Calculated properties

monoclinic C2H4N2O2 [#14], pressure: 3 GPa
functional: HSE06+D3
calculated band gap: 4.8 eV

trigonal TiWP2 (titanium tungsten phosphide) [#164]
functional: optB88-vdW
lowest optical phonon at the zone centre (negative if imaginary): 192.1 cm⁻¹

P-4m2 AlInAs2(112) [zincblende (110)] on I-42d CuAlTe2(110), fit 2
functional: HSE06
remark: not checked against measurements
valence offset (film less substrate): -0.26 eV
conduction offset (film less substrate): -0.95 eV

cubic CsSnCl3
functional: r²SCAN+rVV10
volume: 34 Å³ per atom
expt.: volume = 33.35 Å³/atom (diffraction)

monoclinic intermetallic Sc3Zr [#11]
functional: r2SCAN
formation energy: 0.0 eV per atom

cubic Fr2TlYF6 (francium thallium yttrium fluoride) [#225]
functional: r²SCAN shifted to the HSE06 gap
refractive index at long wavelengths: 1.62
electronic permittivity: 2.61
refractive index at 589 nm: 1.63
Abbe number: 47
onset of direct absorption at 1 per μm: 6.24 eV
calculated onset above band gap: 0.30 eV

orthorhombic intermetallic ScSn [#62]
functional: r2SCAN
plasma frequency: 3.35 eV
rms Fermi velocity: 4.54 ×10⁵ m/s
resistivity times mean free path: 20.2 ×10⁻¹⁶ Ω m²
lowest plasma frequency: 1.90 eV
highest plasma frequency: 4.94 eV
resistivity times mean free path along best axis: 9.13 ×10⁻¹⁶ Ω m²

diamond cubic Si [Fd-3m], Zn on Si's site next to a vacancy of Si
functional: HSE06
remark: the host may rearrange around v_Si(-2)
binding energy (positive if they attract) (Fermi level at the conduction band's bottom): 1.10 eV

cubic intermetallic Ca3Rh4Ga4 [#217]
functional: PBEsol
bulk modulus: 102 GPa

monoclinic intermetallic Ag5In2Ga4 [#12]
functional: r2SCAN
field gradient Vzz (In): 4.11 ×10²¹ V/m²
field gradient's asymmetry (In): 0.68
quadrupole coupling size (In): 76.7 MHz
highest NQR line (In): 12.3 MHz

Ca3Zn11 [Immm]
functional: r2SCAN
density of states within about 0.4 eV of the Fermi level: 0.354 states/eV per atom
shear modulus (Hill average): 31.90 GPa
Young's modulus (Hill average): 81.93 GPa
Poisson's ratio (Hill average): 0.284
longitudinal speed of sound in a polycrystal: 4.376 km/s
transverse speed of sound in a polycrystal: 2.403 km/s

alpha-ZnP2, holes in the valence band
functional: r²SCAN + spin-orbit coupling
Seebeck coefficient at 300 K (doping 1e+18 per cm³): 573 μV/K
Seebeck coefficient at 300 K (doping 1e+19 per cm³): 376 μV/K
Seebeck coefficient at 300 K (doping 1e+20 per cm³): 191 μV/K

orthorhombic Mg2CdTeSe2 [#36]
functional: r²SCAN+rVV10
density: 4.28 g/cm³
energy above competing phases: 57 meV/atom
cohesive energy: 3.24 eV/atom

cubic intermetallic MgScNi4 [#216]
functional: PBEsol
remark: without LO-TO splitting
highest zone-center phonon frequency: 357 cm⁻¹

CrSnTaO6 [P-31c]
functional: r²SCAN+U shifted to the HSE06 gap
refractive index at long wavelengths: 2.15
electronic permittivity: 4.62
refractive index at 589 nm: 2.21
birefringence at long wavelengths: 0.095
birefringence at 589 nm: 0.095
Abbe number: 28

triclinic Au2N4TeSe [#2], 100% unlike-species pairs, P-1 ordering
functional: r²SCANh
remark: doubtful: it includes the strain energy of another functional's geometry
energy relative to the P1 order: 1.316 meV/atom